First-principles data

- cubic Sr$_{2}$TiRuO$_{6}$ (Fm-3m): SCAN+rVV10 volume 11.9 Å³/atom
- trigonal RbIrS$_{2}$ (P-3m1): AM05 volume 21.2 Å³/atom
- triclinic Sr$_{2}$CuNiCoFeN$_{4}$ (P1): r²SCAN volume 13.8 Å³/atom
- monoclinic Ca$_{5}$PbS$_{6}$ (C2/m): r²SCAN volume 23.8 Å³/atom
- hexagonal AlB$_{2}$N$_{3}$ (P6$_{3}$mc): PET-OMAD-S (machine-learned potential) volume 7.4 Å³/atom
- Y12Co5Ge (Immm): r²SCAN volume 24.3 Å³/atom
- tetragonal LaZr$_{4}$Zn$_{5}$ (P4/mmm): r²SCAN volume 19.7 Å³/atom
- cubic ZrAuIn (F-43m): MACE-MPA-0 (machine-learned potential) volume 23.2 Å³/atom
- rhombohedral CsBiSSe (R3m), (0001) in-plane biaxial strain of -0.8%: HSE06 volume 31.9 Å³/atom
- tetragonal Sr$_{4}$Bi$_{2}$S (I4/mmm): MACE-MPA-0 (machine-learned potential) volume 38.5 Å³/atom
- tetragonal Nb$_{2}$CuIn (P4/mmm): r²SCAN volume 17.1 Å³/atom
- hexagonal Ba$_{3}$Mn$_{2}$HfO$_{9}$ (P6$_{3}$/mmc): r²SCAN+U volume 13.3 Å³/atom
- monoclinic HfSnPt$_{2}$S$_{8}$ (C2/m), C2/m ordering, 33% unlike pairs: PBEsol volume 21.3 Å³/atom
- trigonal HfZrO$_{2}$ (P321): r²SCAN volume 12.7 Å³/atom
- tetragonal SnGe$_{6}$Si (I-4), (001) in-plane biaxial strain of +1%: HSE06 volume 24.2 Å³/atom
- BaCaY2S5 (P21/m): r²SCAN volume 26.0 Å³/atom
- NaZnSb (P4/nmm), +1.5% biaxial strain in the (001) plane: MACE-MPA-0 (machine-learned potential) volume 25.8 Å³/atom [lab value: unstrained NaZnSb (P4/nmm): volume = 24.61 Å³/atom (diffraction)]
- monoclinic Cs$_{2}$Pd$_{3}$ (C2/m): r²SCAN volume 41.1 Å³/atom
- cubic TiRhCo$_{4}$ (F-43m): MACE-MPA-0 (machine-learned potential) volume 12.3 Å³/atom
- monoclinic Cd$_{2}$AuPuO$_{6}$ (C2/m): r²SCAN+U volume 14.9 Å³/atom
- AmIBr (Pnma): r²SCAN+rVV10 volume 31.4 Å³/atom
- tetragonal Fr$_{5}$HF$_{4}$ (I4/m): r²SCAN volume 30.0 Å³/atom
- orthorhombic BaBeS$_{2}$ (Ama2): r²SCAN volume 24.4 Å³/atom
- triclinic CuSeO$_{4}$·H$_{2}$O (P-1): r²SCAN+U volume 10.7 Å³/atom [lab value: volume = 10.67 Å³/atom (diffraction)]
- orthorhombic Nb$_{4}$Ni (Fmmm): PBEsol volume 16.1 Å³/atom
- AgTa3V2O13 (C2): r²SCAN+rVV10 volume 12.2 Å³/atom
- La2BiTe (Pmmm): r²SCAN volume 35.6 Å³/atom
- cubic indium(III) nitride: LDA volume 15.0 Å³/atom [lab value: InN (P63mc): volume = 15.39 Å³/atom (diffraction)]
- trigonal SnSi$_{7}$ (P3m1): r²SCAN volume 21.7 Å³/atom
- Cu3Au-type Pt$_{3}$Sn: rMS-RPBEl volume 16.1 Å³/atom [lab value: volume = 16.00 Å³/atom (diffraction)]
- triclinic Li$_{4}$SnSiS$_{6}$ (P1): PBEsol volume 20.4 Å³/atom
- tetragonal La$_{2}$RuRhP$_{2}$O$_{2}$ (P-4m2): r²SCAN volume 17.4 Å³/atom